GaBAs₂ (space group R3m), under uniaxial strain of -1.5% in the [0001] direction | PET-OMat-S (machine-learned potential) | atomic volume 18.5 A^3/atom
Ta₃C₂S₂ (space group R3̄m) | r2SCAN | atomic volume 15.0 A^3/atom
Be₃HCl₅ (space group C2/m) | r2SCAN+rVV10 | atomic volume 20.7 A^3/atom
URhPdGaGe (space group P4/nmm) | r2SCAN | atomic volume 18.1 A^3/atom
ZrW2 (space group Fd-3m), +0.5% biaxial strain in the (110) plane | PBEsol | atomic volume 18.2 A^3/atom; vs experiment: unstrained ZrW2 (Fd-3m): volume = 18.36 Å³/atom (diffraction)
ThSiS (space group I4/mmm) | r2SCAN+rVV10 | atomic volume 21.7 A^3/atom
LiAuI4 (space group P-1) | r2SCAN+rVV10 | atomic volume 34.2 A^3/atom; vs experiment: LiAuI4 (P21/c): volume = 33.09 Å³/atom (diffraction)
Nb5Co9Ga3Ge2 (space group P-4) | r2SCAN | atomic volume 13.3 A^3/atom